DFT results

At the r2SCAN level, Sc6Zn2CO (space group No. 225) shows a reflectance (450 nm) of 49 %, a reflectance (550 nm) of 48 %, a reflectance (633 nm) of 49 % and a reflectance (650 nm) of 53 %.
At the r2SCAN level, SrO2 (space group No. 15) (-1.5% equibiaxial strain in (001)) shows a volume of 14.8 Å³ per atom. In the lab, unstrained SrO2 (I4/mmm) shows a volume of 13.76 Å³/atom (diffraction).
At the r2SCAN level, La6SnSb (space group No. 123) shows a wavelength (dip in reflectance) of 450 nm and a reflectance (dip in reflectance) of 43 %.
According to PBEsol, Ag2BaSrSb2 (space group No. 115) (remark: doubtful) has a hole mass (harmonic mean over directions) of 0.218 m_e.
At the r²SCAN + spin-orbit coupling level, holes in InPO4·H2O (space group No. 2) (remark: The holes are so heavy that they may hop rather than move in bands, which the calculation assumes) shows a Seebeck coefficient at 600 K (doping 1e+18 per cm³) of 799 μV/K, a Seebeck coefficient at 600 K (doping 1e+19 per cm³) of 600 μV/K, a Seebeck coefficient at 600 K (doping 1e+20 per cm³) of 402 μV/K and a Seebeck coefficient at 600 K (doping 1e+21 per cm³) of 204 μV/K.
At the r²SCAN+rVV10 with HSE06 band edges level, interstitial S in Ba2TiS4 (space group Pnma) (in the growth that favours it most) shows a formation energy with Fermi level at valence band top (charge +2) of -0.46 eV, a formation energy with Fermi level at valence band top (charge 0) of 0.44 eV and a formation energy with Fermi level at valence band top (charge -1) of 3.20 eV.
At the r2SCAN level, In5PAs3Sb (space group No. 160) shows a volume of 29.2 Å³ per atom.
According to r²SCAN+U+rVV10, BaSr2MnBr8 (space group No. 10) has a net magnetic moment of 0.42 μB per atom.